Computed values

rhombohedral BiBO3 (R-3c, rhombohedral) by HSE06 (remark: without LO-TO splitting) → highest-frequency Γ mode without LO–TO splitting 1249 cm⁻¹
tetragonal B2AsSb (P-4m2, tetragonal), biaxial ε∥ = +3.6%, (001) plane by PBEsol (remark: without LO-TO splitting) → highest-frequency Γ mode without LO–TO splitting 630 cm⁻¹
monoclinic Pb2SnClF5 (Cm, monoclinic) by r2SCAN+rVV10 (remark: without LO-TO splitting) → highest-frequency Γ mode without LO–TO splitting 384 cm⁻¹
AlB2-type YB2, biaxial ε∥ = +1.5%, (10-10) plane by PBEsol (remark: doubtful; without LO-TO splitting) → highest-frequency Γ mode without LO–TO splitting 638 cm⁻¹
cubic CdAgSb (F-43m, cubic) by PET-OMAD-S (machine-learned potential) (remark: without LO-TO splitting) → highest-frequency Γ mode without LO–TO splitting 129 cm⁻¹
cubic Cs2PtI6 (Fm-3m, cubic) by PBEsol (remark: without LO-TO splitting) → highest-frequency Γ mode without LO–TO splitting 181 cm⁻¹; vs experimental value: highest zone-centre phonon = 180 cm⁻¹ (powder, far-infrared ATR-FTIR)
perovskite KMgF3 (Pm-3m), at 9 GPa by PBEsol (remark: without LO-TO splitting) → highest-frequency Γ mode without LO–TO splitting 585 cm⁻¹; vs experimental value: KMgF3 (Pm-3m) at ambient pressure: highest zone-centre phonon = 456.7 cm⁻¹ (single crystal, infrared reflectivity at room temperature)
orthorhombic W5MoN6 (Pmm2, orthorhombic) by PET-OMAD-S (machine-learned potential) (remark: without LO-TO splitting) → highest-frequency Γ mode without LO–TO splitting 528 cm⁻¹
triclinic CaZrF6 (P-1, triclinic) by r²SCAN (remark: without LO-TO splitting) → highest-frequency Γ mode without LO–TO splitting 590 cm⁻¹; vs experimental value: CaZrF6 (Fm-3m): highest zone-centre phonon = 637 cm⁻¹ (powder, 295 K, micro-Raman)
orthorhombic LaCuGeTe2Se (Cmcm, orthorhombic) by r2SCAN+rVV10 (remark: without LO-TO splitting) → highest-frequency Γ mode without LO–TO splitting 167 cm⁻¹
tetragonal InTiTaO6 (P42nm, tetragonal) by r²SCAN (remark: without LO-TO splitting) → highest-frequency Γ mode without LO–TO splitting 836 cm⁻¹
Hg2PO3F (Cm) by r2SCAN+rVV10 (remark: without LO-TO splitting) → highest-frequency Γ mode without LO–TO splitting 1172 cm⁻¹
tetragonal ordered Sc0.5In0.5N (P-4m2, tetragonal), [001] axis strained uniaxially by +2.4% by PBEsol (remark: without LO-TO splitting) → highest-frequency Γ mode without LO–TO splitting 594 cm⁻¹
rutile VO2 by PBEsol (remark: without LO-TO splitting) → highest-frequency Γ mode without LO–TO splitting 696 cm⁻¹; vs experimental value: VO2 (low-temperature phase, P21/c): highest zone-centre phonon = 710 cm⁻¹ (infrared-active, E perpendicular to a_m, infrared spectroscopy)
anatase TiO2 (I41/amd) by r²SCAN (remark: without LO-TO splitting) → highest-frequency Γ mode without LO–TO splitting 631 cm⁻¹; vs experimental value: highest zone-centre phonon = 639 cm⁻¹ (anatase, powder, Raman)
monoclinic K4SiO4 (P21/c, monoclinic) by r²SCAN (remark: without LO-TO splitting) → highest-frequency Γ mode without LO–TO splitting 898 cm⁻¹
tetragonal Ga2InAs2Sb (I-4m2, tetragonal) by MACE-MPA-0 (machine-learned potential) (remark: without LO-TO splitting) → highest-frequency Γ mode without LO–TO splitting 224 cm⁻¹
cubic KF (Fm-3m, cubic), biaxial ε∥ = +1%, (001) plane by PBEsol (remark: without LO-TO splitting) → highest-frequency Γ mode without LO–TO splitting 191 cm⁻¹; vs experimental value: unstrained KF (Fm-3m): highest zone-centre phonon = 185.8 cm⁻¹
NaCl-type SrO, biaxial ε∥ = -0.5%, (111) plane by PBEsol (remark: without LO-TO splitting) → highest-frequency Γ mode without LO–TO splitting 210 cm⁻¹; vs experimental value: unstrained SrO (Fm-3m): highest zone-centre phonon = 224.2 cm⁻¹ (TO mode)
rhombohedral Bi3ScO3F6 (R-3, rhombohedral) by r²SCAN (remark: without LO-TO splitting) → highest-frequency Γ mode without LO–TO splitting 581 cm⁻¹
wurtzite CdS (P63mc, hexagonal), at 4 gigapascals by PBEsol (remark: without LO-TO splitting) → highest-frequency Γ mode without LO–TO splitting 322 cm⁻¹; vs experimental value: CdS (F-43m): highest zone-centre phonon = 246 cm⁻¹ (film, 4.1 nm, 100 K, in situ resonant Raman)
orthorhombic KNO2 (Imm2, orthorhombic) by r²SCAN (remark: without LO-TO splitting) → highest-frequency Γ mode without LO–TO splitting 1355 cm⁻¹
tetragonal NiSi3P4 (I-42m, tetragonal), biaxial ε∥ = +1%, (001) plane by PBEsol (remark: without LO-TO splitting) → highest-frequency Γ mode without LO–TO splitting 492 cm⁻¹
cubic ordered TlI0.25Br0.75 (Im-3m, cubic) by r2SCAN+rVV10 (remark: without LO-TO splitting) → highest-frequency Γ mode without LO–TO splitting 77 cm⁻¹